Calculated properties

DFT-HSE06 run on Nb2FeGe2 (space group C2/m, #12) finished: theoretical VBM–CBM gap = 0.0 eV
DFT-r2SCAN run on ZrCrPt6 (space group P4/mmm, #123) finished: minimum Cr–Pt interatomic distance = 2.78 Å, closest Pt–Pt contact distance = 2.78 Å, minimum Zr–Pt interatomic distance = 2.80 Å
DFT-r2SCAN run on SrAg10In2 (space group Fmmm, #69) finished: Drude plasma frequency = 5.25 eV, rms Fermi velocity ⟨v_F²⟩^(1/2) = 8.70 ×10⁵ m/s, ρ_0 × λ = 16.3 ×10⁻¹⁶ Ω m², ħω_p,min = 4.90 eV, maximum plasma frequency = 5.56 eV, ρ × λ (best axis) = 14.7 ×10⁻¹⁶ Ω m²
PET-OMAD-S (machine-learned potential) run on TaAu5 (space group C2/m, #12), at 3 gigapascals finished: lowest q = 0 optical phonon frequency ν_opt (minus sign if imaginary) = 41.73 1/cm
DFT-r2SCAN run on Ti3WN5 (space group P3m1, #156) finished: mass per unit volume = 7.67 g cm⁻³, energy of cohesion = 6.41 eV atom⁻¹, DOS at the Fermi level = 0.39 per eV per atom
r2SCAN+rVV10 run on chalcopyrite MgSiP2 (space group I-42d) finished: ΔE_f = -0.5 eV atom⁻¹
DFT-r2SCAN run on amorphous Cu90Hf10 (remark: a learned potential made the glass; some cells are partly ordered) finished: harmonic heat capacity at 500 K = 0.326 J g⁻¹ K⁻¹, harmonic heat capacity at 600 K = 0.328 J g⁻¹ K⁻¹
r2SCAN with HSE06 band edges run on NaCdAs (space group Pnma, #62), Cd-on-Na antisite defect finished: donor level (+/0) above E_v = 0.23 eV, donor ionization energy (+/0) = 0.00 eV
DFT-r2SCAN run on V2FeCo9 (space group P4/mmm) finished: average volume per atom = 11 Å^3/atom
DFT-r2SCAN run on Th3PN3 (space group R-3, #148) finished: N 2p PDOS per atom integrated over occupied states = 3.8, occupied N 2p band center relative to the valence band maximum = -2.15 eV
DFT-HSE06 run on (0 0 1)-oriented Cu2GaAlSe4 surface (space group I-4, #82), half a plane of CuGa termination above 2 Se, from the bulk band edges finished: conduction band minimum below the vacuum level = 3.9 eV
r2SCAN+U+rVV10 shifted to the HSE06 gap run on MnV2Br6 (space group C2/m, #12) finished: refractive index at 589 nm in a direction 27° from the a axis = 1.97, refractive index at 589 nm for light polarized along b = 2.05, n at 589 nm along the indicatrix axis 43° from the crystallographic c axis = 2.05
DFT-HSE06 run on L12 TiPd3 (space group Pm-3m, #221) (remark: without LO-TO splitting) finished: highest-frequency Γ mode without LO–TO splitting = 219 1/cm
PET-OMat-S+D3(BJ) (machine-learned potential) run on Hg4ZnSe4Te (space group Imm2, #44) finished: average volume per atom = 29 Å^3/atom
DFT (LDA) run on Sc3In3Ga2N8 (space group P2/m, #10) finished: theoretical lowest direct bandgap = 1.500 eV
DFT-PBEsol run on L12 Pd3Cu finished: lowest q = 0 optical phonon frequency ν_opt (minus sign if imaginary) = 154.9 1/cm, electron-phonon interaction constant lambda = 0.265, electron mean free path at 300 K = 17.21 nm
DFT-r2SCAN run on Cs2Mg2AsSb (space group P4mm, #99) finished: ΔE_f = -0.8 eV atom⁻¹
r2SCAN shifted to the HSE06 gap run on NaYGeO4 (space group Pnma) finished: direct absorption onset at α = 1 μm⁻¹ = 5.79 eV, theoretical absorption onset relative to the band gap = 0.25 eV, direct absorption onset at α = 10 μm⁻¹ = 6.59 eV, 589 nm absorption coefficient due to k-conserving transitions = 0.00 per μm, photovoltaic efficiency limit of a 0.5 μm film from direct optical transitions = 0.0 %
PET-OMAD-S (machine-learned potential) run on CaZn2As2 (space group P-3m1, #164), -1% isotropic strain within the (0001) plane finished: average lattice thermal conductivity at 300 K = 4.220 W m-1 K-1, κ_lat ⊥ c at 300 K = 4.712 W m-1 K-1, lattice thermal conductivity in the c direction at 300 K = 3.234 W m-1 K-1, orientation-averaged phonon thermal conductivity at 300 K for isotopically pure material = 4.258 W m-1 K-1
r2SCAN+rVV10 run on MgHg2CdS4 (space group I-42m, #121) finished: modulus of rigidity = 15 GPa, Young's modulus = 42 GPa
DFT-r2SCAN run on AuCuZn2 (space group Pmmn, #59), -0.8% isotropic strain within the (001) plane finished: average volume per atom = 14 Å^3/atom [expt.: unstrained AuCuZn2 (Fm-3m): volume = 14.38 Å³/atom (diffraction)]
r2SCAN+U run on Ti8O15 (space group P1, #1) finished: bulk modulus = 199 GPa
DFT-PBEsol run on ordered ZnS0.75Se0.25 (space group Pmm2, #25) finished: lowest q = 0 optical phonon frequency ν_opt (minus sign if imaginary) = 67.29 1/cm, average lattice thermal conductivity at 300 K = 19.50 W m-1 K-1, orientation-averaged phonon thermal conductivity at 300 K for isotopically pure material = 20.64 W m-1 K-1
DFT (LDA) run on ordered Sr0.25Ca0.75Po (space group Pm-3m, #221) finished: median optical excitation energy = 4.024 eV